Computed values

When CdLi2S4Si [I-4] is calculated with HSEsol, the calculated smallest direct band-gap energy E_g,dir is 4.49 eV and the volumetric mass density is 2.88 g/cc. Measurements on CdLi2S4Si (orthorhombic, Pmn21) find a band gap of 3.76 eV and a density of 2.88 g/cm³ (X-ray density).
When AlAs2B [R3m] (pressure: 10 GPa) is calculated with TPSS, the atomic volume is 16.9 Å³/atom.
We ran DFT (PBE) on rock-salt BaSe [Fm-3m] and found that its modulus of rigidity (Hill average) is 21.44 GPa, its modulus of elasticity (Hill average) is 53.60 GPa, its elastic stiffness coefficient c11 is 80.40 GPa, its elastic stiffness coefficient c12 is 13.37 GPa and its elastic stiffness coefficient c44 is 15.77 GPa.
When As2CuLiSr2 [Pmmn] is calculated with r2SCAN+rVV10, the electron band mass is 0.39 m₀.
When TaNS [Pmmn] is calculated with r2SCAN+rVV10, the formation energy with respect to competing phases is -1 meV atom⁻¹.
We ran linear response in r2SCAN on Au3Na2Sn [R-3m] and found that its electron-phonon coupling constant λ is 0.44.
We ran DFT (PBEsol) on Ca2FeHg2O5 [R-3m] and found that its largest local moment is 3.07 Bohr magnetons, its saturation magnetization is 0.00 T, its magnitude of the spin polarization at the Fermi level is 0.0 % and its energy change from FM to the most stable non-FM ordering is -152 meV per magnetic atom.
We ran MACE-MPA-0 (machine-learned potential) on CMoRuSi [P3m1] and found that its lowest optical-branch frequency at the BZ center (negative for an imaginary mode) is 98.59 cm-1.
We ran MACE-MPA-0+D3(BJ) (machine-learned potential) on AuK3O [Pm-3m] and found that its atomic volume is 27.6 Å³/atom. Experimentally, it has a volume of 28.78 Å³/atom (diffraction).
We ran r2SCAN+rVV10 on WPo3O9 [P63] and found that its volumetric mass density is 9.33 g/cc, its formation energy with respect to competing phases is 30 meV atom⁻¹ and its atomization energy per atom is 4.67 eV per atom.
We ran r2SCAN+rVV10 on F6Fe2V [P4_2/mnm] and found that its largest local moment is 3.39 Bohr magnetons, its saturation magnetization is 0.00 T and its energy change from FM to the most stable non-FM ordering is -45 meV per magnetic atom.
When phase III KNO3 (+3% strain along [1-100], no Poisson relaxation) is calculated with DFT (PBE), the static dielectric constant is 5.5. In the lab, unstrained KNO3 (Pnma) shows a static permittivity of 4.37 (powder, 293 K, radio-frequency dielectric measurement).
We ran HSEsol on Rb2Pd3S4 [P6222] and found that its calculated band gap is 2.39 eV.
When cubic Ag2O4W is calculated with hybrid DFT (HSE06), the calculated smallest direct band-gap energy E_g,dir is 3.36 eV, the calculated fundamental gap including spin–orbit effects is 3.28 eV, the volumetric mass density is 7.32 g/cc and the formation energy with respect to competing phases is 8 meV atom⁻¹. Experiment gives it a band gap of 3.21 eV (powder, diffuse reflectance). Experiment gives Ag2O4W (high-temperature, Pnn2) a density of 7.88 g/cm³.
When AgAlHg2Se4 [I-42m] is calculated with hybrid DFT (HSE06), the calculated smallest direct band-gap energy E_g,dir is 0.98 eV.
We ran HSE06+D3 on TlOBr [Pmmn] and found that its atomic volume is 22.1 Å³/atom.